| Element | First ionization energy (eV) |
|---|---|
| lithium | 5.39 |
| beryllium | 9.32 |
| boron | 8.30 |
| carbon | 11.26 |
| nitrogen | 14.53 |
| oxygen | 13.62 |
| fluorine | 17.42 |
| neon | 21.56 |
| sodium | 5.14 |
| magnesium | 7.65 |